Simulation summary

Experimentally, Se2Ta (P63/mmc) has a volume of 21.75 Å³/atom (diffraction). Within HSE06+D3(BJ), rhombohedral Se2Ta (R-3m) is found to have a volume of 20 Å³ per atom.

Bi3SbS6 (P21/m) was studied in r2SCAN+rVV10, where its volume equals 25 Å³ per atom.

tetragonal Fe2La3N3P2 (I4/mmm) was studied in DFT-r2SCAN, where its volume equals 15 Å³ per atom.

As measured, NiSn (P63/mmc) has a volume of 18.18 Å³/atom (diffraction). Within BLYP, hexagonal NiSn (P63/mmc) is found to have a volume of 19 Å³ per atom.

hexagonal AcRbS2 (P63/mmc) was studied in SevenNet-0 (machine-learned potential), where its volume equals 34 Å³ per atom.

Within DFT-r2SCAN, MnAgZn6 (P4/mmm) is found to have a volume of 14 Å³ per atom.

EuAlF5 (Immm) was studied in DFT-r2SCAN, where its volume equals 15 Å³ per atom.

Within MACE-MPA-0 (machine-learned potential), orthorhombic Ag2Cu (Fmmm) (remark: doubtful: the cells may differ in a second way, such as a distortion that only some of them made, so their differences needn't come from the stated change) is found to have a volume of 16 Å³ per atom.